Calculated properties

Q: What does r2SCAN meta-GGA give for Ta3SiO6 [R-3m]?
A: The volume is 13.9 Å³/atom.

Q: What does HSE06 hybrid DFT give for trigonal PtNiSi [P3m1]?
A: The volume is 13.3 Å³/atom.

Q: What does HSE06 hybrid DFT give for monoclinic MgBe₂S₃ [Cc]?
A: The volume is 16.8 Å³/atom.

Q: What does optB88-vdW give for B1 gadolinium monoarsenide?
A: The volume is 25.5 Å³/atom.
As measured, it has a volume of 25.08 Å³/atom (diffraction).

Q: What does r2SCAN meta-GGA give for cubic Rb₂LiCdF₆ [Fm3̄m] (-0.5% (001) biaxial strain)?
A: The volume is 14.7 Å³/atom.

Q: What does r2SCAN meta-GGA give for hexagonal Sm₇Rh₃ [P6₃mc]?
A: The volume is 27.1 Å³/atom.

Q: What does DFT (PBEsol) give for monoclinic ZnPb₂SnS₄ [C2/m]?
A: The volume is 22.7 Å³/atom.

Q: What does r2SCAN meta-GGA give for monoclinic La₂B₂C₃ [C2/m]?
A: The volume is 16.3 Å³/atom.

Q: What does r2SCAN meta-GGA give for tetragonal LaNi₂SbAs [P4/nmm]?
A: The volume is 18.7 Å³/atom.

Task: estimate the r2SCAN+U result for LiCuPO4 [I-4].
Answer: volume 11.4 Å³/atom

Q: What does r2SCAN meta-GGA give for ZrNi2B2C [I4/mmm]?
A: The volume is 10.1 Å³/atom.

Q: What does r2SCAN+U give for monoclinic TlAgPuCl₅ [C2/c]?
A: The volume is 30.9 Å³/atom.

Q: What does HSE06+D3 give for zinc-blende GeSi [F4̄3m]?
A: The volume is 20.7 Å³/atom.

Task: estimate the rev-vdW-DF2 result for orthorhombic hafnium pentatelluride [Cmcm] (-1.5% uniaxial strain parallel to [001]).
Answer: volume 33.0 Å³/atom
In the lab, unstrained HfTe5 (Cmcm) shows a volume of 32.95 Å³/atom (diffraction).

Task: estimate the r2SCAN meta-GGA result for tetragonal Rb₂AuH₅ [I4mm].
Answer: volume 19.8 Å³/atom

Task: estimate the r2SCAN meta-GGA result for tetragonal RuCu₂Zn₅ [I4/mmm].
Answer: volume 13.1 Å³/atom